crystal & symmetry & system & method & result & experiment \\
\hline
MgHfBi & I4/mmm & - & r2SCAN meta-GGA & energy of formation -0.30 eV per atom & - \\
Mg$_{6}$SbPN$_{2}$ & I4/mmm & - & DD-r2SCANH with spin-orbit coupling & computed band gap 1.83 eV & - \\
TaHfC$_{2}$ & P4/mmm & - & GGA-PBEsol & elastic Debye temperature 584.0 K & - \\
molybdenum phosphide & P$\bar{6}$m2 & at 4 GPa & DFT-LDA & computed band gap 0.00 eV & MoP (P-6m2) at ambient pressure: band gap = 0 eV (a metal, no gap) \\